DFT results

A neutral Sc vacancy in Sc2SiS [Cmcm] (site 4c at 0 0.32 0.25, Sc-rich) was studied in r²SCAN, where its unrelaxed defect formation energy equals 2.17 eV and its total magnetic moment change ΔM equals 0.0 μ_B.
Within r2SCAN+rVV10, Ba3Si2P4 [C2/c] is found to have a formation energy from the elements of -0.9 eV per atom.
Within GGA-PBEsol, the (100) face of Pd$_6$Ca$_2$Sb [#12] (19.0 Å film) is found to have a D(E) averaged from about 0.2 eV below to about 0.2 eV above E$_F$ of 0.448 states/eV per atom.
Within r²SCAN, AgTi$_2$HfN [#123] is found to have an average Bader volume per Hf atom of 14.4 Å^3, an average Bader volume per Ti atom of 11.5 Å^3, an average Bader volume per Ag atom of 26.3 Å^3 and an average Bader volume per N atom of 11.9 Å^3.
Within HSE, CaSHI [#186] is found to have a calculated E$_g$ of 4.8 eV.
Ag$_2$Ni$_5$Sb [#139] was studied in PBEsol+DMFT, where its max. long-lived d moment (PM state) equals 0.211 μ_B, its max. instantaneous d moment equals 1.000 μ_B and its quasiparticle mass enhancement equals 1.667.
AuRb$_2$Cs$_3$SbAs [#160] was studied in r²SCAN, where its hole conductivity effective mass (directional harmonic mean) equals 1.028 mₑ.
SnBe$_2$SiP$_4$ [#82] was studied in r²SCAN, where its temperature coefficient of the conduction band edge at 300 K (fixed lattice) equals -0.11 meV/K, its CBM ZPR (fixed lattice) equals -39 meV and its conduction band edge shift at 300 K (fixed lattice) equals -58 meV.
Within HSE, a neutral O interstitial in BiLa$_2$O$_5$ [#1] (32-atom cell) is found to have a maximum change in position of a host atom of 1.942 Å.
AgLaF$_4$ [#123] was studied in HSE06+BSE (remark: doubtful), where its ground-state direct-exciton binding energy equals 1.862 eV and its RI at 589 nm (incl. excitons) equals 1.590.
alpha-oxygen (started as C2/m) was studied in r²SCAN, where its maximum local spin moment equals 0.829 μ_B.
The (10$\bar{1}$0) face of melonite (nickel ditelluride) (terminated by Te over Ni) was studied in r2SCAN+rVV10, where its E$_{vac}$ − E$_F$ equals 5.0 eV. Experimentally, NiTe2 (P-3m1) has a work function of 4.5 eV (single crystal, (0001) face, 300 K, low-energy cutoff in two-photon photoemission).
Within r²SCAN, TiV3Fe4 [P4/mmm] is found to have a real permittivity ε′ at 633 nm of 2.9 and an imaginary dielectric function ε$_2$(633 nm) of 18.
Ba$_4$LiSb$_3$O$_{12}$ [#229] was studied in r²SCAN, where its bulk modulus B equals 119 GPa.
The (100) face of Ba$_4$RbSb$_3$O [#140] was studied in r2SCAN+rVV10, where its specific surface energy equals 0.5 J m⁻².
Within r2SCAN+U, Cr$_3$YBa$_2$O$_7$ [#47] is found to have a largest sphere-integrated spin magnetic moment of 2.81 μ_B.
the amorphous Al$_2$Ca$_2$O$_5$–GaN interface was studied in dielectric-dependent PBE0 (remark: a learned potential made the glass), where its calculated insulator band gap equals 6.350 eV.
the AlGaP (62.5% Al)/GaP interface, (001) orientation, at the in-plane lattice constant of Al$_{0.25}$Ga$_{0.75}$P was studied in HSE06 + SOC, where its band offset CBM(second layer) − CBM(first layer) equals 0.356 eV, its band offset VBM(first layer) − VBM(second layer) equals -0.374 eV, its calculated band gap E$_g$ of the first layer equals 2.218 eV and its calculated band gap E$_g$ of the second layer equals 2.200 eV.
(NH$_4$)$_2$CrF$_5$·6H$_2$O [#165] was studied in HSE, where its magnitude of the largest Cr magnetic moment within atomic spheres equals 2.49 μ_B.
Within HSE, Zn$_6$AuCd$_3$Rh$_2$ [#107] is found to have a calculated E$_g$ of 0.0 eV.
Within r²SCAN, Ca2Zn4In3Al [P-4m2] is found to have a L* value of 82, a redness (a*) of 1, a CIELAB b* of 3 and a C* of 3.
MoZrO$_4$ [#141] was studied in r2SCAN+U (remark: has imaginary modes), where its most negative phonon frequency equals -63 cm⁻¹ and its largest phonon frequency in the Brillouin zone equals 692 cm⁻¹.
Within r²SCAN, TiRhZnAl [F-43m] is found to have an optical absorption per unit volume of a small spherical particle in water between 400 and 700 nm of 13 μm²/μm³ and an optical absorption per unit volume of a small spherical particle in water between 700 and 1350 nm of 1.8 μm²/μm³.
Ir2Sb2TeS [P21] was studied in TASK, where its electron effective mass equals 0.46 mₑ.
Within r2SCAN+rVV10 shifted to the HSE06 gap, Rb3NaTh3S8 [R-3m] is found to have a RI (long-wavelength limit) of 2.13, an electronic contribution to the dielectric constant of 4.52, an index of refraction at 589 nm of 2.23, a birefringence Δn at long wavelengths of 0.138, a birefringence (λ = 589 nm) of 0.175 and an Abbe number of 14.
Lu(10$\bar{1}$0) grown on SrTiO$_3$(100) was studied in r2SCAN+rVV10 (remark: this method failed a lab check: work of separation), where its ideal work of separation (W$_{sep}$) equals 3.04 J m⁻².
NiCa$_2$Si$_2$ [#12] was studied in r²SCAN, where its shear modulus equals 25.9 GPa, its Young's modulus (Y) equals 68.0 GPa, its Poisson's ratio ν equals 0.31, its mass per unit volume equals 3.22 g/cc, its bulk modulus of elasticity equals 57.5 GPa and its elastic anisotropy (universal index) equals 4.3.
Mo$_3$TaSe$_8$ [#187] (+1.6% biaxial strain in the (0001) plane) was studied in r2SCAN+D3(BJ), where its relative change in the (0001) interplanar spacing equals -0.650 %.
Within r²SCAN, WTi [#11] is found to have a magnetic moment of 0.0 μB/atom.
Within r²SCAN, the (11$\bar{2}$0) face of barium borophosphate (BaBPO$_5$) [#154] (terminated by 2 O over BaP, 2 O and 2 B, from the bulk band edges) is found to have a surface ionization potential (IP) of 7.0 eV.
Within r²SCAN, BeB$_2$C$_2$ [#59] is found to have a bulk modulus B of 202 GPa.
Within r²SCAN, V$_2$BaNa$_2$O$_7$ [#155] is found to have an electron effective mass of 8.20 mₑ.